Computed values

Compound; Space group; System; Method; Computed energy gap including spin-orbit interaction [eV]; experiment
rhombohedral KSbTe2; R-3m; temperature: 600, carriers: holes, doping: 19; r2SCAN; 0.85; -
orthorhombic AlAuTe2; Ibam; temperature: 300, carriers: electrons, doping: 19; derived from HSE06 and from r2SCAN's bands with HSE06's correction to the gap (with spin-orbit coupling); 1.45; -
MgGa2Te4; P-42m; temperature: 300, carriers: electrons, doping: 19; derived from HSE06 and from r2SCAN's bands with HSE06's correction to the gap (with spin-orbit coupling); 1.25; -
MoSeS; P63mc; temperature: 300, bands: hse06, carriers: holes, doping: 19; derived from HSE06+D3 and from r2SCAN's bands fitted to HSE06's (with spin-orbit coupling); 1.16; MoSeS (P3m1): optical gap 1.68 eV (film, 1 layer, photoluminescence)
wadeite-type K2Si4O9; -; temperature: 300, bands: hse06, carriers: holes, doping: 19; derived from HSE06 and from r2SCAN's bands fitted to HSE06's (with spin-orbit coupling); 6.65; -
tetragonal In2CuLiS4; I-4; -; derived from HSE06 and from r2SCAN's bands fitted to HSE06's (with spin-orbit coupling); 2.06; -
rhombohedral Ga2Zn3Se6; R3; -; derived from HSE06 and from r2SCAN's bands fitted to HSE06's (with spin-orbit coupling); 2.13; -
Lu2O2S; P-3m1; temperature: 300, carriers: holes, doping: 19; derived from HSE06 and from r2SCAN's bands with HSE06's correction to the gap (with spin-orbit coupling); 4.12; band gap 4.48 eV (powder, diffuse reflectance)
tetragonal ZnCuPS4; I-4; temperature: 300, carriers: holes, doping: 19; r2SCAN's bands with HSE06's correction to the gap (with spin-orbit coupling); 3.32; -
Pb(SCN)Cl; P-1; gap: HSE06, wavelength: 589, thickness: 500; HSE06, changed by as much as spin-orbit coupling changes PBE's; 3.20; -
trigonal AlInTeO6; P312; temperature: 300, carriers: electrons, doping: 19; r2SCAN's bands with HSE06's correction to the gap (with spin-orbit coupling); 3.98; -
defect chalcopyrite Ga2ZnS4; -; temperature: 300, carriers: holes, doping: 19; r2SCAN's bands with HSE06's correction to the gap (with spin-orbit coupling); 3.48; -